Simulation summary

r²SCAN+rVV10 gives BiS3Sb3Te3 [Cm] an energy above the convex hull of 31 meV/atom, a crystal binding energy relative to isolated atoms of 3.00 eV/atom, a ρ_calc of 5.88 g/cm^3 and a formation enthalpy with spin-orbit coupling of -0.198 eV/atom. DFT-r2SCAN predicts that Cr5MoW4 [P4/mmm] has a theoretical band gap of 0.00 eV. DFT-r2SCAN predicts that Ag5Al5La2 [Pmmm] has a La 5d projected DOS at the Fermi level (states/eV per La atom) of 0.63, a La 4f projected DOS at the Fermi level (states/eV per La atom) of 0.079, an Ag 4d projected DOS at the Fermi level (states/eV per Ag atom) of 0.044 and an Al 3p projected DOS at the Fermi level (states/eV per Al atom) of 0.29. r²SCAN+rVV10 gives AgAs5Ba8 [I-4] a m_e* (DOS) of 6.2 m₀, an effective density of states at the conduction band edge at 300 K of 3.8e+20 cm^-3, a gap to the next-higher conduction band of 0.04 eV, a hole effective mass m_h* of 2.5 m₀, a hole density-of-states effective mass of 8.2 m₀ and an effective density of states in the valence band at 300 K of 5.9e+20 cm^-3. HSE06+D3(BJ) predicts that C4H10F4GeS2 [P21/c] (at 6 GPa) has an atomic volume of 8.3 Å³/atom. Experiment gives C4H10F4GeS2 (P21/c) at ambient pressure a volume of 10.28 Å³/atom (120 K, diffraction). DFT-r2SCAN predicts that AuCuPdSc [F-43m] has an atomic volume of 16.1 Å³/atom. DFT-r2SCAN predicts that CuGeIr2 [Fm-3m] has a bulk elastic modulus of 263 GPa. r²SCAN with HSE06 band edges gives N on O's site in TaVO5 [P21/c] (site 4e at 0.2 0.25 0.37, in the growth that favours it most) a formation energy at the VBM for charge state +2 of 0.23 eV, a formation energy at the VBM for charge state 0 of 3.86 eV and a formation energy at the VBM for charge state -1 of 5.54 eV.